| crystal | space group | functional | volume [Å³ per atom] | experiment |
|---|---|---|---|---|
| Al5Si | Cmmm | DFT-r2SCAN | 15.5 | - |
| Ru2B3 | P63/mmc | DFT-r2SCAN | 9.4 | volume 9.36 Å³/atom (diffraction) |